Computed values

| formula | symmetry | case | observed | theory | remark | maximum zone-center phonon frequency (no LO-TO splitting) [cm-1] |
|---|---|---|---|---|---|---|
| ordered Sn<sub>0.5</sub>Ge<sub>1.5</sub>C | P3m1 | P = 2.5 GPa | - | DFT (LDA) | without LO-TO splitting | 667 |
| cubic perovskite RbHgF<sub>3</sub> | - | - | - | DFT (r2SCAN) | without LO-TO splitting | 387 |
| Hf<sub>2</sub>SnVO<sub>8</sub> | Cmm2 | - | - | DFT (r2SCAN) | without LO-TO splitting | 800 |
| TiVN<sub>2</sub> | P4/mmm | - | - | DFT (r2SCAN) | without LO-TO splitting | 587 |
| LiAgO | F-43m | - | - | MACE-MPA-0+D3(BJ) (machine-learned potential) | without LO-TO splitting | 272 |
| phosphorus (P) | Pm | - | P (orthorhombic A17 black phosphorus, Cmce): highest zone-centre phonon = 467 cm⁻¹ (Raman) | r²SCAN+rVV10 | without LO-TO splitting | 469 |
| Zn<sub>3</sub>GeF<sub>8</sub> | Cm | - | - | DFT (r2SCAN) | has imaginary modes; without LO-TO splitting | 579 |
| ZnRhF<sub>7</sub> | Imma | - | - | DFT (r2SCAN) | without LO-TO splitting | 727 |
| Ag3Bi3TiS8 | R-3m | - | - | DFT (r2SCAN) | has imaginary modes; without LO-TO splitting | 282 |
| Y<sub>2</sub>PdO<sub>4</sub> | Pbca | - | - | DFT (r2SCAN) | without LO-TO splitting | 607 |
| Rb4KH5 | R-3m | - | - | DFT (r2SCAN) | without LO-TO splitting | 756 |
| Tl<sub>3</sub>In<sub>2</sub>Cl<sub>2</sub>Br<sub>3</sub> | Cm | (001) plane strained biaxially by +2.4% | - | CHGNet 0.3.0 (machine-learned potential) | without LO-TO splitting | 109 |
| Ge2Se5 | C2/m | - | - | PET-OMat-S (machine-learned potential) | without LO-TO splitting | 253 |
| In3P2Sb | I-4m2 | - | In3P2Sb (alloy, F-43m): highest zone-centre phonon = 295 cm⁻¹ (film, room-temperature Raman scattering) | PET-OMat-S (machine-learned potential) | without LO-TO splitting | 282 |
| SrAg<sub>2</sub>S<sub>2</sub> | I4<sub>1</sub>/amd | under uniaxial strain of -1% in the [110] direction | - | DFT (r2SCAN) | without LO-TO splitting | 338 |
| Y<sub>3</sub>B<sub>2</sub> | R-3m | - | - | HSE06+D3(BJ) | without LO-TO splitting | 500 |
| Sn<sub>3</sub>NO<sub>4</sub>F<sub>3</sub> | R3 | - | - | PET-OMAD-S (machine-learned potential) | without LO-TO splitting | 1319 |
| Hf4MoSi3C8 | P3m1 | - | - | PET-OMat-S (machine-learned potential) | without LO-TO splitting | 795 |
| KNCO | R3m | - | - | vdW-DF2 | without LO-TO splitting | 2167 |
| sodium tetrachloroindate (NaInCl<sub>4</sub>) | I-4 | - | - | DFT (PBEsol) | without LO-TO splitting | 316 |
| CrO3 | C2/c | - | - | r²SCAN+rVV10 | without LO-TO splitting | 1097 |
| HgZn<sub>2</sub>SeTe<sub>2</sub> | Imm2 | under uniaxial strain of -0.5% in the [010] direction | - | DFT (PBEsol) | without LO-TO splitting | 194 |
| BaGeS<sub>2</sub> | P2<sub>1</sub>/c | - | - | r²SCAN+rVV10 | without LO-TO splitting | 328 |
| MnNiN<sub>2</sub> | I-42d | - | - | PET-OMat-S (machine-learned potential) | without LO-TO splitting | 675 |
| CsH<sub>3</sub>P<sub>2</sub>O<sub>7</sub>·H<sub>2</sub>O | P-1 | - | - | DFT (r2SCAN) | without LO-TO splitting | 3733 |
| I<sub>8</sub>BrCl<sub>3</sub> | P1 | - | - | rVV10 | without LO-TO splitting | 286 |
| Zr<sub>5</sub>Zn | P-62m | - | - | PET-MAD-S 1.6 (machine-learned potential) | without LO-TO splitting | 183 |
| CoAg<sub>8</sub> | I4/mmm | - | - | EAM (force field) | without LO-TO splitting | 168 |
| La<sub>2</sub>Rh<sub>2</sub>Ga | Cmce | - | - | DFT (r2SCAN) | has imaginary modes; without LO-TO splitting | 235 |
| GaS2 | P-1 | - | - | r²SCAN+rVV10 | without LO-TO splitting | 472 |
| BaAu<sub>2</sub>Si | I4<sub>1</sub>/amd | - | - | DFT (PBEsol) | without LO-TO splitting | 437 |
| WTaC<sub>2</sub> | Pmm2 | - | - | MACE-MPA-0 (machine-learned potential) | without LO-TO splitting | 595 |